Calculated properties

crystal & symmetry & case & functional & remark & result & experimental value \\
\hline
P-62m TaN(10-11) on P63/mmc Nd(0001) & - & - & r2SCAN+rVV10 & - & work of separation 2.98 J/m²; shortest distance across 2.26 Å; contact potential 0.73 eV & - \\
PbRuTeO6 & No. 149 & (0001) plane strained biaxially by -1% & r²SCAN & - & lowest optical phonon at the zone centre (negative if imaginary) 74.58 cm⁻¹ & - \\
Co5B16(201) slab & No. 51 & NSP calculation & r²SCAN & - & work function 4.9 eV & - \\
wolframite-type scandium niobate & - & H_i defect & r2SCAN with HSE06 band edges & further charges may be stable & unpaired electrons (charge +1) 0.00; unpaired electrons (charge 0) 1 & - \\
ordered CuInSe0.5S1.5 & No. 5 & N_Se defect, in the growth environment that most promotes this defect & r2SCAN with HSE06 band edges & - & formation energy with Fermi level in mid gap 2.77 eV & - \\
K2PaCl4F2 & No. 12 & - & r2SCAN+rVV10 shifted to the HSE06 gap & - & refractive index at long wavelengths 1.62; electronic permittivity 2.63; refractive index at 589 nm 1.64; birefringence at long wavelengths 0.071; birefringence at 589 nm 0.076; Abbe number 53 & - \\
rutile SnO2 & P42/mnm & In on Sn's site next to a vacancy of O & r²SCAN & - & lowest energy found relative to the nearest pair (charge +1, 3.61 Å apart) 0.62 eV; lowest energy found relative to the nearest pair (charge +1, 3.81 Å apart) 0.47 eV; lowest energy found relative to the nearest pair (charge +1, 4.26 Å apart) 0.59 eV; lowest energy found relative to the nearest pair (charge +1, 4.67 Å apart) 0.35 eV; lowest energy found relative to the nearest pair (charge +1, 4.83 Å apart) 0.57 eV & - \\
La6Zn5Al & No. 65 & - & r²SCAN & - & permittivity at 633 nm (ε1) -4.2; permittivity at 633 nm (ε2) 21 & - \\
ternary skutterudite Rh2Ge3Se3 & - & N_Se defect, 18f (0.05, 0.6, 0.6) & HSE & - & transition level above valence band (0/-1) 0.00 eV; transition level below conduction band (0/-1) 0.97 eV & - \\
FeCo15Ni4 & No. 123 & - & r²SCAN & - & states at the Fermi level 0.81 per eV per atom & - \\
SrScO(AsO4) & No. 15 & - & r²SCAN & - & electron mass (at 15° from the normal to the bc plane) 0.48 m_e; electron mass (along b) 0.49 m_e; electron mass (at 15° from c) 0.64 m_e & - \\
BaAl2Sn2 & No. 62 & - & r²SCAN & - & states at Fermi level with spin-orbit coupling 0.14 per eV per atom & - \\
CaNi12B6 & No. 166 & - & r²SCAN & - & volume 10 Å³/atom & volume = 10.22 Å³/atom (diffraction) \\
BaBi2Al4O12 & No. 87 & at a temperature of 600 K & r²SCAN & - & lattice thermal conductivity (a) 2.3 W/(m K); lattice thermal conductivity (b) 2.3 W/(m K); lattice thermal conductivity (c) 3.1 W/(m K) & - \\
zircon-type lutetium orthovanadate & - & -1.2% axial strain in the [001] direction & GGA-PBEsol & - & energy relative to the unstrained cell 1.559 meV/atom; uniaxial stress, positive in tension -3.340 GPa & - \\
In2CrF6 & P-1 & - & r2SCAN+U & - & energy above hull 32 meV/atom; density 5.22 g/cm³ & - \\